* bismuth monotelluride (Fm-3m): PET-OMat-S (machine-learned potential) average volume per atom 34.2 Å³ per atom [experimental value: volume 33.85 Å³/atom (diffraction)]
* K<sub>2</sub>SF<sub>2</sub>Cl<sub>4</sub> (I4/mmm), same cell size and shape as K<sub>2</sub>SeF<sub>2</sub>Cl<sub>4</sub>: HSE06 hybrid DFT electron band mass 0.88 m_e